Simulation summary

Cs2PbSnTe4 in I-42m, #121 was studied in r2SCAN+rVV10, where its calculated least direct gap equals 1.50 eV. Li3Ba2F7 in P-42_1m, #113 was studied in hybrid DFT (HSE06), where its calculated least direct gap equals 8.70 eV. Within hybrid DFT (HSE06), hexagonal HgO is found to have a calculated least direct gap of 2.61 eV. I2O5 in P2_1/c, #14 was studied in hybrid DFT (HSE06), where its calculated least direct gap equals 4.09 eV and its calculated band gap with spin-orbit coupling equals 3.95 eV. Within hybrid DFT (HSE06), Li3PO4 in I-42m is found to have a calculated least direct gap of 8.59 eV. Experimentally, Li3PO4 (Pnma) has an optical gap of 8.37 eV (single crystal, 78 K, optical absorption edge at K = 100 cm-1). Pd3As5Br21 in P-1, #2 was studied in hybrid DFT (HSE06), where its calculated least direct gap equals 2.03 eV. ErCu2ScTe4 in P2/m, #10 was studied in hybrid DFT (HSE06) (remark: 4f levels left out), where its calculated least direct gap equals 1.12 eV. Within HSE06+D3, ordered In0.75Ga0.25Te in P3m1, #156 is found to have a calculated least direct gap of 0.64 eV and a density of 5.97 g/cm³. La3SbSe3 in Pnma, #62 was studied in HSEsol, where its calculated least direct gap equals 0.80 eV, its calculated band gap with spin-orbit coupling equals 0.68 eV, its density equals 6.12 g/cm³ and its energy above competing phases equals 135 meV/atom. Within r2SCAN+rVV10, CsBa(CO3)F in P-6m2, #187 is found to have a calculated least direct gap of 4.64 eV. ZnMnO(PO4) in C2/c, #15 was studied in r2SCAN+U, where its calculated least direct gap equals 1.31 eV. Within hybrid DFT (HSE06), AlPS4 in I222, #23 is found to have a calculated least direct gap of 3.75 eV. LiCaYF6 in P-3, #147 was studied in hybrid DFT (HSE06), where its calculated least direct gap equals 10.49 eV. KNa5Bi2 in R3m was studied in hybrid DFT (HSE06), where its calculated least direct gap equals 0.14 eV. Cs2PbSn in C2/c, #15 was studied in hybrid DFT (HSE06), where its calculated least direct gap equals 1.34 eV. Within hybrid DFT (HSE06), KLiUF8 in I-4, #82 is found to have a calculated least direct gap of 4.68 eV and a density of 4.19 g/cm³. Within hybrid DFT (HSE06), Ir2Bi7I3 in Cm, #8 is found to have a calculated least direct gap of 0.85 eV. KSbP2Se6 in P2_1, #4 was studied in hybrid DFT (HSE06), where its calculated least direct gap equals 2.58 eV. Within hybrid DFT (HSE06), LiSrBi in Pnma, #62 is found to have a calculated least direct gap of 1.04 eV and a calculated band gap with spin-orbit coupling of 0.48 eV. KNaV2Cl6 in P312 was studied in r2SCAN+U, where its calculated least direct gap equals 3.11 eV. PbAu2S2 in C2/c, #15 was studied in hybrid DFT (HSE06), where its calculated least direct gap equals 1.80 eV. Na3SbSeS3 in R3m, #160 was studied in hybrid DFT (HSE06), where its calculated least direct gap equals 2.91 eV, its calculated band gap with spin-orbit coupling equals 2.85 eV, its density equals 3.12 g/cm³ and its energy above competing phases equals 4 meV/atom. K2Ag2GeS4 in Fddd, #70 was studied in DFT (r2SCAN), where its calculated least direct gap equals 2.14 eV. Within r2SCAN+rVV10, Ba3FeTe2I4 in P42/m is found to have a calculated least direct gap of 1.09 eV.